Within r2SCAN with HSE06 band edges, the FeB4/Ge(111) interface (remark: this method failed its lab check) is found to have a barrier height Φ_Bn of 0.63 eV and a barrier height Φ_Bp of 0.03 eV. Within r²SCAN, a neutral Cu vacancy in CsCu5S3 (Pmma, no. 51) is found to have a total magnetic moment difference (cell with one vacancy minus perfect cell) of 0.00 μ_B. Within r2SCAN with HSE06 band edges, Mg substituting for Y in LaYZn2As2O2 (P4mm, no. 99) (optimal growth conditions for forming the defect) is found to have a formation energy E_f of the defect with charge 0 for a Fermi level at the top of the valence band of 1.72 eV and a formation energy E_f of the defect with charge -1 for a Fermi level at the top of the valence band of 1.73 eV. Ba2AlSbTe5 (Pnma, no. 62) was studied in r2SCAN+rVV10, where its main component V_zz of the EFG tensor at Ba equals -1.68 ×10²¹ V/m², its electric field gradient asymmetry η at the barium nucleus equals 0.77, its magnitude of C_Q(Ba) equals 9.59 MHz, its highest pure quadrupole resonance frequency of barium equals 5.24 MHz, its main component V_zz of the EFG tensor at Al equals -1.00 ×10²¹ V/m² and its electric field gradient asymmetry η at the aluminum nucleus equals 0.80. Within r²SCAN, YRh3Si2 (Imma) is found to have an electron–phonon coupling constant λ of 0.16, a percentage of the electron-phonon coupling constant λ from the three lowest branches of 32 %, a superconducting transition temperature of 0.00 K, a superconducting Tc from anisotropic theory of 0.00 K, a renormalized Sommerfeld coefficient γ_0(1 + λ_ep) of 2.5 mJ/(K² mol of formula units) and a density of states at the Fermi level for both spins of 0.15 per eV per atom. Within r²SCAN, SrRh2(SeO3)4 (P2/m, no. 10) is found to have a lattice vibrational free energy at 50 K of 68 meV/atom, a lattice vibrational free energy at 100 K of 67 meV/atom, a lattice vibrational free energy at 200 K of 57 meV/atom, a lattice vibrational free energy at 298 K of 39 meV/atom, a lattice vibrational free energy at 600 K of -49 meV/atom and a lattice vibrational free energy at 1000 K of -221 meV/atom. Within r²SCAN, the indium 3d core state in InAl3P4 (P-43m, no. 215) (reference: indium, in space group 139) is found to have a binding energy with respect to the top of the valence band of 443.44 eV, a BE shift of -0.46 eV, an initial-state CLS of -1.13 eV and a BE shift due to core-hole screening of 0.66 eV. Within PBE0, Sr substituting for Hf in HfZrO4 (HZO) (Pc, no. 7) (alloy with ordered site occupancy) (remark: the host may rearrange around Sr_Hf(+1)) is found to have a (+1/0) thermodynamic transition level above the valence band edge of 1.08 eV. C40 chromium disilicide (P6_222, no. 180) (under biaxial strain of -0.75% in the (0001) plane) was studied in HSE, where its volume per atom equals 11.3 Å3/atom. When unstrained CrSi2 (P6422) is measured, the volume is 12.02 Å³/atom (diffraction). Within r2SCAN with HSE06 band edges, an O vacancy in CoBO3 (R-3c, no. 167) is found to have an E_ZPL (hole capture, initial charge 0) of 2.35 eV, a relaxation energy for hole capture in charge state 0 of 0.67 eV, an average phonon energy ⟨ħω⟩ for hole trapping at a defect of charge 0 of 34 meV, a lower limit of the Huang-Rhys parameter for hole capture at q = 0 of 19.6, a classical energy barrier for hole capture by multiphonon emission at charge 0 of 1.06 eV and a peak emission energy E_em for hole capture at charge 0 (if radiative) of 1.69 eV. CdAlBiTe (R3m, no. 160) was studied in r2SCAN+rVV10 and r2SCAN, where its electron–LO-phonon coupling constant α_e equals 0.070, its electron polaron binding energy E_p equals 1.7 meV, its electron polaron effective mass equals 0.033 m0, its hole Fröhlich coupling constant equals 0.212, its binding energy of the hole polaron equals 5.0 meV and its hole effective mass including the polaron correction equals 0.36 m0. Within r²SCAN, LiEu2(CN2)Br3 (Fd-3m, no. 227) is found to have a separation of the two highest valence bands in the VBM spin channel of 0.00 eV. The (01-12) surface of K3V3O8 (P-3m1) was studied in r²SCAN, where its γ_surf equals 0.51 J/m². TlScSe2 (R-3m, no. 166) was studied in r2SCAN+rVV10 shifted to the HSE06 gap, where its long-wavelength index of refraction equals 2.89, its electronic dielectric constant equals 8.35, its refractive index at 589 nm equals 3.23, its zero-frequency electronic birefringence Δn(0) equals 0.144, its optical birefringence at 589 nm equals 0.198 and its direct absorption edge (α = 1 μm⁻¹) equals 2.49 eV. Na2HfS3 (C2/m) was studied in r2SCAN shifted to the HSE06 gap, where its refractive index n for 589 nm light polarised normal to (001) equals 2.37, its refractive index along the b axis at 589 nm equals 2.52 and its refractive index along the a axis at 589 nm equals 2.54. Sc5AsTe5 (C2/m, no. 12) was studied in r2SCAN+rVV10, where its total magnetic moment per atom equals 0.00 μB per atom. ScHf2Co (Cmcm, no. 63) was studied in r²SCAN, where its total magnetic moment per atom equals 0.09 μB per atom. KMnCrCl5 (C2/c, no. 15) was studied in r2SCAN+U+rVV10, where its effective DOS N_v (T = 300 K) equals 7.5e+20 cm^-3, its separation of the two highest valence bands in the VBM spin channel equals 0.00 eV and its energy distance to the opposite-spin VBM equals 1.45 eV. Within r²SCAN, Cs5HBr4 (I4/m) (remark: doubtful) is found to have an orientationally averaged effective hole mass (harmonic average) of 3.719 m0. Within MACE-MPA-0 (machine-learned potential), Ca2SiGeO6 (Fm-3m, no. 225) is found to have a bulk modulus of 179 GPa. Within r²SCAN, Cu2HfTe2S (C2/m, no. 12) is found to have an elastic modulus c44 of 18.6 GPa, an elastic modulus c55 of 30.9 GPa, an elastic modulus c66 of 19.5 GPa, an elastic modulus c15 of 9.7 GPa, an elastic modulus c25 of 7.3 GPa and an elastic modulus c35 of 9.1 GPa. Within r²SCAN, BaIrGe3 (I4mm, no. 107) is found to have a cell parameter a of 4.562 Å, a lattice parameter c of 10.25 Å, a density ρ of 8.527 g/cm³ and a mean nearest-neighbor separation of 2.655 Å. LaCuOTe (lanthanum copper oxytelluride) (P4/nmm, no. 129) was studied in MS0, where its E_form equals -2.03 eV/atom. Within r²SCAN, SrNiPaS3 (Cmcm, no. 63) is found to have a largest on-site spin moment (sphere-integrated) of 0.70 μ_B and an energy of the most stable non-altermagnetic spin configuration with respect to the most stable altermagnetic one of -3.2 meV per magnetic atom.